First-principles data

r²SCAN gives Ti<sub>5</sub>Co<sub>4</sub>Zn (P4/mmm) a Ti–Co nearest-neighbor distance of 2.59 Å and a Ti–Zn nearest-neighbor distance of 2.71 Å.

r²SCAN gives BaBiO2(NO3) (Cm) a calculated direct band gap of 2.60 eV and a calculated energy gap including spin-orbit interaction of 2.48 eV.

r²SCAN predicts that SrV<sub>2</sub>O<sub>6</sub> (Pnma) has an average linear thermal expansion coefficient at 300 K of 11.2 ppm/°C, an average linear thermal expansion coefficient between 300 and 1000 K of 12.4 ppm/°C, a coefficient of thermal expansion at 300 K in the full quasiharmonic approximation of 12.1 ppm/°C, an average Gruneisen parameter at 300 K of 1.02, a thermal pressure coefficient γ<sub>V</sub> at 300 K of 2.5 MPa/K and a zero-point volume expansion of 0.69 % of volume.

r²SCAN gives Ti<sub>2</sub>AuSn (I4/mmm) a Re ε<sub>r</sub> at 633 nm wavelength of 3.4 and an imaginary permittivity ε″ at 633 nm of 22.

GGA-PBEsol predicts that TaVIr<sub>10</sub> (Imm2) has a volume of 14.2 Å3/atom.

r²SCAN predicts that Zr<sub>2</sub>(PO<sub>4</sub>)<sub>2</sub>(SO<sub>4</sub>) (Cc) has a stiffness coefficient c<sub>11</sub> of 163 GPa, a stiffness coefficient c<sub>12</sub> of 86.2 GPa, a stiffness coefficient c<sub>13</sub> of 65.8 GPa, a stiffness coefficient c<sub>22</sub> of 163 GPa, a stiffness coefficient c<sub>23</sub> of 65.5 GPa and a stiffness coefficient c<sub>33</sub> of 61.9 GPa.

GGA-PBEsol gives LiRbKAs (F-43m) a volume of 31.5 Å3/atom.

r²SCAN predicts that LaCuSb2 (P4/nmm) has a phonon energy at 50% accumulation of the 77 K electrical resistivity of 11 meV.

HISS predicts that the (10-10) surface of U3O8 (P-62m) (11.7 Å film) has a magnetic moment per atom of 0.18 Bohr magnetons per atom.

r²SCAN+rVV10 with HSE06 band edges gives PaAs<sub>2</sub>(001)/SrS(100) (remark: this method failed a lab check: a barrier's change between two metals on one substrate) an E<sub>c</sub> − E<sub>F</sub> at the interface of 2.16 eV and an E<sub>F</sub> − E<sub>v</sub> at the interface of 1.26 eV.

r²SCAN predicts that SrLaIr<sub>4</sub>Ge<sub>4</sub> (P4/mmm) has a N(E<sub>F</sub>) of 0.38 per eV per atom.

r²SCAN+rVV10 shifted to the HSE06 gap gives KSrTaS<sub>4</sub> (P2<sub>1</sub>/m) a RI (long-wavelength limit) of 2.15, a high-frequency dielectric constant of 4.64, a refractive index at 589 nm of 2.26, a double refraction at long wavelengths of 0.067, a birefringence value (Δn) at λ = 589 nm of 0.080 and a ν<sub>d</sub> of 14.

r²SCAN gives BaPb<sub>3</sub> (R-3m) (+2.25% uniaxial strain parallel to [0001]) a density of states within about 0.4 eV of the Fermi energy of 0.473 states/eV per atom and a longitudinal stress in uniaxial tension (+) or compression (−) of 1.185 GPa.

optPBE-vdW predicts that a zirconium-on-hafnium substitution (site 2 of 4) in Hf<sub>4</sub>S<sub>3</sub>Se<sub>4</sub>Te (P3m1) (doped with 6.25% zirconium) (remark: doubtful: the k-mesh, or the interpolation on it, may be too coarse) has a density of states within about 0.4 eV of the Fermi energy of 0.176 states/eV per atom.

r²SCAN gives Ca4PAsI2 (P2/m) (remark: doubtful) an average electron effective mass of 0.48 m₀.

GGA-PBEsol gives TiPtZn (Cmcm) a lowest optical-branch frequency at the BZ center (negative for an imaginary mode) of 61.98 cm^-1, an electron-phonon coupling strength λ of 0.688 and a mean free path l<sub>e</sub> of conduction electrons at 300 K of 4.254 nm.

r²SCAN+rVV10 gives the CdSnP<sub>2</sub>(100)/ZnSnP<sub>2</sub>(100) interface, fit 2 a closest approach of atoms across the junction of 2.38 Å.

r²SCAN gives Sc4Pd3Zn (P4/mmm) a volume of 18.0 Å3/atom.

r²SCAN gives La2RhCu3Ge4 (P-4m2) a color coordinate L* of 78, an a* value of -2, a b* coordinate in CIELAB colour space of 4 and a CIELAB chroma C* of 4.

r²SCAN predicts that Sc3CoRu2Sn3 (P-62m) has a T<sub>ord</sub> (mean field) of 305 K, a Weiss temperature of 305 K and a magnon band width of 280 meV.

rev-vdW-DF2 predicts that PbSrNBr (R3m) has a calculated bandgap of 1.67 eV.

r²SCAN gives rocksalt CaO (Fm-3m) a volume of 13.8 Å3/atom. Experiment gives it a volume of 13.95 Å³/atom (298 K, diffraction).

r²SCAN gives Ba2Li2S5U (C2/m, monoclinic) a m<sub>h</sub>* along b of 0.84 m₀ and a hole effective mass along a of 9.0 m₀.

OFR2 predicts that a neutral gold vacancy (site 3 of 3) in PtAu<sub>3</sub> (Pmm2) (supercell of 32 atoms) has a density of states within about 0.4 eV of the Fermi energy of 0.462 states/eV per atom.